{"compound": "IrSbAs", "space_group": "P2_1/c, no. 14", "system": "temperature: 600, bands: hse06, carriers: holes, doping: 19", "method": "r²SCAN's bands fitted to HSE06's (with spin-orbit coupling)", "electronic band gap used (HSE06 hybrid functional, spin-orbit effects included) [eV]": 1.26}
{"compound": "Ba5Co5O13F", "space_group": "Cc", "method": "r²SCAN+U", "energy separation to the next valence band of the same spin [eV]": 0.07}
{"compound": "Zr3Ni4Ge4", "space_group": "Immm", "method": "r²SCAN", "plasma energy ħω_p [eV]": 1.8, "root mean square electron velocity on the Fermi surface [×10⁶ m/s]": 0.25, "electron–phonon coupling-weighted log-average phonon energy ħω_log [meV]": 17, "coupling-weighted RMS phonon energy [meV]": 20, "electron-phonon coupling constant λ times mean square phonon energy [meV²]": 82, "median phonon energy weighted by α²F(ω)/ω [meV]": 19}
{"compound": "LiMg4Os2H13", "space_group": "P6_3/mmc, no. 194", "system": "Li-on-Mg antisite (Li_Mg), site 4f at 1/3 2/3 0.55, in equilibrium with the phases into which the crystal would decompose", "method": "r²SCAN with HSE06 band edges", "remark": "further charges may be stable", "defect formation energy at mid-gap [eV]": 1.04}
{"compound": "I4/mmm MoSi2(001) on P2/c InTaO4(010)", "method": "r²SCAN+rVV10", "shortest nearest-neighbor distance across the interface [angstrom]": 1.71, "potential step due to the interface dipole [eV]": 0.89}
{"compound": "C3H12GaN", "space_group": "R3m", "system": "at 2 GPa", "method": "r²SCAN+D4", "mean atomic volume [A^3/atom]": 8.1, "measured": "C3H12GaN (R3m) at ambient pressure: volume 9.78 Å³/atom (150 K, diffraction)"}
{"compound": "VAl12", "space_group": "Im-3", "system": "neutral Al vacancy, 52-atom cell", "method": "DFT-LDA", "near-Fermi-level density of states (DOS, window half-width ≈ 0.4 eV) [states/eV per atom]": 0.547, "largest on-site spin moment [μ_B]": 0.000}
{"compound": "InGaGe2Te", "space_group": "C222_1, no. 20", "system": "(150) surface", "method": "r²SCAN+rVV10", "specific surface energy [J/m²]": 0.69}
{"compound": "chalcopyrite zinc silicon diarsenide", "system": "electron transport", "method": "r²SCAN+SOC", "Seebeck coefficient at 300 K and a carrier concentration of 1e+18 cm⁻³ [μV K⁻¹]": -488, "Seebeck coefficient at 300 K and a carrier concentration of 1e+19 cm⁻³ [μV K⁻¹]": -297, "Seebeck coefficient at 300 K and a carrier concentration of 1e+20 cm⁻³ [μV K⁻¹]": -132, "Seebeck coefficient at 300 K and a carrier concentration of 1e+21 cm⁻³ [μV K⁻¹]": -51}
{"compound": "Cu2(CH4N2S)(CN)2", "space_group": "P2_1, no. 4", "method": "r²SCAN", "mean atomic volume [A^3/atom]": 12.1, "measured": "volume 11.89 Å³/atom (293 K, diffraction)"}
{"compound": "Ba2CeInS5", "space_group": "Cmc2_1, no. 36", "method": "HSE", "computed minimum direct band gap [eV]": 2.28}
{"compound": "Ti8C3As2N3", "space_group": "P-3m1, no. 164", "method": "r²SCAN", "bandwidth of hyperbolic dispersion [eV]": 0.00, "absorptive part ε2 of the interband dielectric function averaged from 800 to 2500 nm": 49}
{"compound": "LiCu2PdCl6", "space_group": "P1, no. 1", "method": "r²SCAN", "effective density of states for holes at T = 300 K [per cm³]": 5.4e+20, "energy separation to the next valence band of the same spin [eV]": 0.10, "E_VBM − E_VBM(opposite spin) [eV]": 0.30}
{"compound": "Sr3As4S9", "space_group": "Pna2_1, no. 33", "method": "r²SCAN shifted to the HSE06 gap", "refractive index along the a axis at 589 nm": 2.90, "n (E ∥ b, λ = 589 nm)": 2.83, "refractive index nc at 589 nm": 2.97}
{"compound": "La3Mg2Ga", "space_group": "P-3m1", "system": "on the lattice of La3In2Ga", "method": "r²SCAN", "lowest optical phonon frequency at Γ (imaginary shown as negative) [cm⁻¹]": 49.24}
{"compound": "VFe2Pd9", "space_group": "P4/mmm, no. 123", "method": "r²SCAN", "elastic stiffness C11 [GPa]": 250, "elastic stiffness C12 [GPa]": 158, "elastic stiffness C13 [GPa]": 155, "elastic stiffness C33 [GPa]": 249, "elastic stiffness C44 [GPa]": 105, "elastic stiffness C66 [GPa]": 107}